cubic cesium sodium lanthanum bromide by HSE → computed Eg (direct) 5.51 eV
Ca2MnSbO6 [P-1, No. 2] by r²SCAN → shear modulus of elasticity 82 GPa, elastic modulus 210 GPa
ScPt2 [Fd-3m, No. 227] by PET-OMAD-S (machine-learned potential) → lowest zone-center optical phonon frequency (negative if imaginary) -56.53 cm⁻¹
BaPdSn2 [Cmcm, No. 63] by r²SCAN → density ρ 7.18 g/cm³, formation energy with respect to competing phases -14 meV per atom, crystal binding energy relative to isolated atoms 3.91 eV per atom, electronic DOS g(EF) 0.33 per eV per atom
B11 TiAg [P4/nmm], +3% biaxial strain in the (001) plane, other dimensions held by revPBE (remark: doubtful) → average electron speed at the Fermi level 2.937 10⁵ m/s, E_strained − E_unstrained 20.86 meV per atom
ScSbSTe2 [Cm, No. 8], two-dimensional crystal, 2 layers by PBE+D3(BJ) (remark: doubtful) → electron work function 4.70 eV
Mg3W2Cl12 [P-31m] by r2SCAN+rVV10 → maximum on-site magnetic moment 1.84 μ_B, volume magnetization μ0M 0.18 T
SnAsSe3 [R3m, No. 160] by r2SCAN+rVV10 → formation energy -0.23 eV per atom
ScIr3C [Pm-3m] by r²SCAN → shear modulus of elasticity 77 GPa, elastic modulus 212 GPa
Ca3SbN [R-3m] by r²SCAN → DOS effective mass of electrons mde 0.99 m0, smallest principal value of the conduction-band effective mass tensor 0.61 m0, heaviest principal electron mass 0.73 m0, energy separation to the next conduction band at the CBM 0.00 eV, hole DOS mass 0.31 m0, hole effective mass in the lightest direction 0.17 m0
tetragonal YC2 [I4/mmm] by r²SCAN → unit-cell parameter a 3.676 Å, c lattice constant 6.185 Å, density ρ 4.488 g/cm³, mean nearest-neighbor separation 1.677 Å [experiment: a = 3.661, c = 6.173 Å, density = 4.53 g/cm³ (tetragonal, theoretical)]
NaCuFe2S4 [Pc, No. 7] by r²SCAN → density ρ 3.37 g/cm³, crystal binding energy relative to isolated atoms 3.95 eV per atom